Experimental results

TiCd (P4/nmm, 4 atoms per cell, diffraction) | experimental | volume of the unit cell 75.51 Å³, or 18.88 Å³ per atom
AgNiO2 (P63/mmc, 8 atoms per cell, powder) | experimental | volume of the unit cell 91.41 Å³, or 11.43 Å³ per atom
CsAlF4 (Pnma, Z = 12, diffraction) | experimental | volume of the unit cell 1254 Å³, or 17.42 Å³ per atom
CuBH4ClO4 (P4/n, 22 atoms per cell, diffraction) | experimental | volume of the unit cell 212.8 Å³, or 9.67 Å³ per atom
PrB4 (tetragonal, P4/mbm, 20 atoms per cell) | experimental | volume of the unit cell 215.5 Å³, or 10.77 Å³ per atom
C13H7ClNO2 (P-1, 48 atoms per cell, 296 K, diffraction) | experimental | volume of the unit cell 536.8 Å³, or 11.18 Å³ per atom
Cs2TeI6 (K2PtCl6 type, Fm-3m, 36 atoms per cell, X-ray powder diffraction) | experimental | volume of the unit cell 1602 Å³, or 44.49 Å³ per atom
ZrSiO4 (zircon, I41/amd, 24 atoms per cell, natural, annealed 1 h at 1100 C in borate flux, X-ray powder diffraction) | experimental | volume of the unit cell 261.9 Å³, or 10.91 Å³ per atom
Hg2BrN (P63/mmc, 16 atoms per cell, diffraction) | experimental | volume of the unit cell 431.2 Å³, or 26.95 Å³ per atom
CsPbCO3F (P-6m2, 7 atoms per cell) | experimental | volume of the unit cell 128.4 Å³, or 18.35 Å³ per atom
C3H4O4N2Cl (P21/c, 56 atoms per cell, 223 K, diffraction) | experimental | volume of the unit cell 581.3 Å³, or 10.38 Å³ per atom
ZnSc2S4 (Fd-3m, Z = 8, powder XRD) | experimental | volume of the unit cell 1155 Å³, or 20.62 Å³ per atom
ThSi2 (AlB2 type, P6/mmm, 3 atoms per cell, high-temperature phase) | experimental | volume of the unit cell 61.13 Å³, or 20.38 Å³ per atom
C10H5ClF2N2OS (P-1, Z = 2, 296 K, diffraction) | experimental | volume of the unit cell 545.9 Å³, or 12.41 Å³ per atom
Mg3As2 (Mn2O3 type, Ia-3, 80 atoms per cell) | experimental | volume of the unit cell 1875 Å³, or 23.43 Å³ per atom
Sm2Ge5Ru3 (P4/mnc, 40 atoms per cell, 298 K, diffraction) | experimental | volume of the unit cell 696.7 Å³, or 17.42 Å³ per atom
TiN (rock-salt (NaCl type), Fm-3m, 8 atoms per cell, 298 K, X-ray diffraction) | experimental | volume of the unit cell 76.28 Å³, or 9.53 Å³ per atom
SmRh2 (Fd-3m, Z = 8, diffraction) | experimental | volume of the unit cell 422.7 Å³, or 17.61 Å³ per atom
MgCd3 (D0_19, P63/mmc, Z = 2) | experimental | volume of the unit cell 169.8 Å³, or 21.22 Å³ per atom
YbMo2Al4 (YbMo2Al4 type, I4/mmm, 14 atoms per cell) | experimental | volume of the unit cell 239.7 Å³, or 17.12 Å³ per atom
Th (fcc, Fm-3m, 4 atoms per cell, first of two samples) | experimental | volume of the unit cell 131.4 Å³, or 32.85 Å³ per atom
Nb2S3O14 (Pna21, 76 atoms per cell, 153 K, diffraction) | experimental | volume of the unit cell 1011 Å³, or 13.31 Å³ per atom
BaO2 (I4/mmm, Z = 2) | experimental | volume of the unit cell 98.99 Å³, or 16.50 Å³ per atom
Y2B5Pd14 (I41/amd, 84 atoms per cell, diffraction) | experimental | volume of the unit cell 1187 Å³, or 14.13 Å³ per atom